In experiments on Nb4Sr5O15 (P-3c1), the optical gap is 4.04 eV (at an unstated temperature, from the onset of diffuse reflectance, on a powder) and the band gap is 4.04 eV (powder, diffuse reflectance onset). We ran GW (G0W0@r2SCAN) on Nb4Sr5O15 (P-3c1) and found that its computed E_g^dir is 4.81 eV, its renormalisation factor Z at the valence-band maximum is 0.75, its quasiparticle renormalization factor Z at the CBM is 0.79, its computed fundamental gap including spin–orbit effects is 4.76 eV and its computed minimum direct band gap with spin-orbit coupling is 4.79 eV.

We ran HSE06 hybrid DFT on TiI2Cl (Cmcm) and found that its computed E_g^dir is 2.36 eV and its computed fundamental gap including spin–orbit effects is 2.18 eV.

In experiments on MgZn3Te4 (alloy, F-43m), the band gap is 2.4 eV (UV-vis-NIR transmittance). When MgZn3Te4 (I-42m) is calculated with HSE06 hybrid DFT, the computed E_g^dir is 2.39 eV.

We ran GW (G0W0@r2SCAN) on MoY6O12 (R-3) and found that its computed E_g^dir is 4.36 eV, its renormalisation factor Z at the valence-band maximum is 0.77, its quasiparticle renormalization factor Z at the CBM is 0.76, its computed fundamental gap including spin–orbit effects is 4.29 eV and its computed minimum direct band gap with spin-orbit coupling is 4.34 eV.

When Ag2HgF6 (P-1) is calculated with HSE06 hybrid DFT, the computed E_g^dir is 2.74 eV and the computed fundamental gap including spin–orbit effects is 2.56 eV.

When AgTl2PSe4 (I-4) is calculated with HSE06 hybrid DFT, the computed E_g^dir is 1.77 eV, the computed fundamental gap including spin–orbit effects is 1.65 eV and the computed minimum direct band gap with spin-orbit coupling is 1.65 eV.

We ran r2SCAN meta-GGA on antiperovskite Ca3PbO (Pm-3m) and found that its computed E_g^dir is 0.19 eV.

When CrBi2O6 (P42/mnm) is calculated with HSE06 hybrid DFT, the computed E_g^dir is 0.30 eV.

When In5AgSe4S4 (P-42m) is calculated with HSE06 hybrid DFT, the computed E_g^dir is 1.37 eV and the computed fundamental gap including spin–orbit effects is 1.20 eV.

When SiP2O7 (P63/m) is calculated with r2SCAN meta-GGA, the computed E_g^dir is 6.98 eV.

We ran r2SCAN+rVV10 on Os3H2C8O8S2 (C2/c) and found that its computed E_g^dir is 2.92 eV and its computed fundamental gap including spin–orbit effects is 2.75 eV.

We ran HSE06 hybrid DFT on PtRaPoO6 (P312) and found that its computed E_g^dir is 2.67 eV, its computed fundamental gap including spin–orbit effects is 2.11 eV and its computed minimum direct band gap with spin-orbit coupling is 2.44 eV.

We ran QSGW with the vertex on double perovskite WMgBa2O6 (Fm-3m) (structure from r2SCAN relaxation) and found that its computed E_g^dir is 5.49 eV.

When C13H10BrN3 (P21) is calculated with HSE06 hybrid DFT, the computed E_g^dir is 3.43 eV and the computed fundamental gap including spin–orbit effects is 3.21 eV.

When MoTl3Br7 (Cm) is calculated with HSE06 hybrid DFT, the computed E_g^dir is 0.25 eV.

When NaKCs4Sb2 (P-6m2) is calculated with HSE06 hybrid DFT, the computed E_g^dir is 0.96 eV, the computed fundamental gap including spin–orbit effects is 0.75 eV and the computed minimum direct band gap with spin-orbit coupling is 0.79 eV.